DFT (PBEsol) predicts that NaCl-type SrSe has a volume of 29.9 Å³/atom. In experiments on SrSe (Fm-3m), the volume is 30.23 Å³/atom (diffraction).

DFT (r2SCAN) gives TiNi3Si2 [P6/mmm] a density of 6.31 g/cm³, a cohesive energy of 5.22 eV/atom and a states at Fermi level of 0.43 per eV per atom.

DFT-LDA predicts that HfMoBeSi [Amm2] has a calculated band gap of 0.00 eV.

DFT-LDA predicts that TaGaN2 [P3m1] (remark: doubtful: it includes the strain energy of another functional's geometry) has a formation energy of -0.73 eV/atom.

r2SCAN+U predicts that Rb3Ni3PtO8 [C2/m] has a volume of 13.6 Å³/atom.

DFT (r2SCAN) predicts that kotulskite (PdTe) [P6₃/mmc] (-3.6% uniaxial strain along [0001], other dimensions held) has a resistivity times mean free path, ρλ (in the basal plane) of 11.43 10⁻¹⁶ Ω m², a resistivity times mean free path, ρλ (along c) of 6.689 10⁻¹⁶ Ω m², an energy relative to the unstrained cell of 14.35 meV/atom and a uniaxial stress, positive in tension of -6.217 GPa.

r2SCAN+rVV10 gives fcc NiH a volume of 6.2 Å³/atom.

rev-vdW-DF2 predicts that an ultrathin sheet of InCr₃O₄Cl₄ [Fmm2] (1 layer) has a cleavage energy of 0.21 J/m2.

PBE gives Pd/Cu/Ru(0001) under −0.2% strain at 190 °C a d-band centre of -2.03 eV, a lowest exchange energy with the second layer of -0.09 eV, a M-CO stretch of atop CO of 405 cm⁻¹ and a CO coverage of 0.39 ML.

PET-OMat-S+D3(BJ) (machine-learned potential) gives an ultrathin sheet of MoSSe [P3m1] (2 layers) a cleavage energy of 0.54 J/m2.

DFT (r2SCAN) gives YNiPb₂ [Cmcm] a density of 10.16 g/cm³, an energy above competing phases of 97 meV/atom, a cohesive energy of 3.90 eV/atom and a states at Fermi level of 0.35 per eV per atom.

DFT (r2SCAN) gives Hf₂Zr₂CN₃ [R3̄m] a width of the hyperbolic range of photon energy of 0.00 eV, a chroma C* of 54, a lightness L* of 89, a redness a* of -2, a yellowness b* of 54 and a least plasma energy over polarisations of 6.63 eV.

r2SCAN, of the electrons alone, at long wavelengths gives Mg₂TaN₃ [C2/m] a refractive index of 2.703 and a birefringence of 0.362.

DFT (r2SCAN) predicts that TiVMoB7 [R-3m] has a density of 5.44 g/cm³, an energy above competing phases of 16 meV/atom and a states at Fermi level of 0.25 per eV per atom.

DFT (PBEsol) predicts that ScGaAl₂N₄ [P4mm] (remark: doubtful) has a static dielectric constant of 41.4.

r2SCAN+rVV10 gives Ga₂SnI₄ [C2/m] a density of 4.83 g/cm³, an energy above competing phases of 91 meV/atom and a cohesive energy of 2.56 eV/atom.

DFT (r2SCAN) predicts that ε-ZrH₂ (-3.6% uniaxial strain along [100]) has a calculated band gap of 0.00 eV.

DFT (r2SCAN) predicts that SrCaAg [Cmcm] has a formation energy of -0.20 eV/atom.

GW (G0W0@PBE) gives rock-salt SrTe (-2% uniaxial strain along [001]) a calculated band gap of 2.62 eV. In the lab, unstrained SrTe (Fm-3m) shows a smallest direct gap of 3.6 eV (optical spectroscopy).

DFT (r2SCAN) gives HfSiC2 [P-4m2] (+1% biaxial strain in the (001) plane) an energy relative to the unstrained cell of 2.275 meV/atom and a mean in-plane stress, positive in tension of 2.755 GPa.

DFT (r2SCAN) gives KClO₄ [Pnma] a density of 2.57 g/cm³, an energy above competing phases of 28 meV/atom and a cohesive energy of 2.99 eV/atom. When KClO4 (Pnma) is measured, the density is 2.52 g/cm³ (orthorhombic).

DFT (r2SCAN) predicts that La₂RuH₆ [Fm3̄m] has a formation energy of -0.60 eV/atom.

r2SCAN+rVV10 gives CsTh₂Te₆ [Amm2] a shear modulus of 18 GPa and a Young's modulus of 45 GPa.

hybrid DFT (HSE06) gives Li₂CuAs [F4̄3m] a calculated least direct gap of 1.37 eV and a density of 4.78 g/cm³.

an independent-particle absorption spectrum (r2SCAN, shifted to HSE06's gap) predicts that CaSc₂O₄ [Cmcm] (gap: HSE06, wavelength: 589, thickness: 500) has a calculated height of the onset of absorption above the band gap of 0.55 eV, a refractive index at 589 nm of 2.01 and a birefringence at 589 nm of 0.043.

DFT (r2SCAN) gives a Sn-for-As substitution (SnAs) (site 1 of 3) in Al₅PAs₃Sb [R3m] (1 in 12) a calculated widest gap near the Fermi level of 0.697 eV and a calculated gap between filled and empty levels of 0.000 eV.

PBE+D3(BJ) predicts that an ultrathin sheet of SnGeSSe₃ [Cm] (4 layers) has a cleavage energy of 0.39 J/m2.

HSE06@PBE predicts that a (010)-oriented monoclinic HfO₂ surface (10.3 Å film) has a surface electron affinity of 1.55 eV. Experiment gives HfO2 (phase not stated) a surface electron affinity of 2.7 eV.

DFT (r2SCAN) predicts that Na₂LiAlF₆ [P2₁/c] has an electronic permittivity of 1.90, a lowest optical vibration of 95 cm⁻¹ and a highest vibration at Γ, with the longitudinal shift of 699 cm⁻¹.

rigid-ion Morse (force field) gives γ-Mg₂SiO₄ (+0.8% biaxial strain in the (001) plane) a volume of 9.8 Å³/atom. Experimentally, unstrained Mg2SiO4 (Fd-3m) has a volume of 9.36 Å³/atom (diffraction).

DD-r2SCANH with spin-orbit coupling gives LiTl2InF6 [Fm-3m] an excess of the least direct gap over the band gap by DD-r2SCANH of 0.00 eV.

hybrid DFT (HSE06) gives a P-for-O substitution (PO) (site 1 of 2) in ordered Sn₀.₅Si₀.₅O₂ [C222₁] (1 in 16) a calculated widest gap near the Fermi level of 2.723 eV, a calculated gap between filled and empty levels of 2.723 eV, a net spin moment of the cell of 1 μB and a largest spin moment on one atom of 0.390 μB.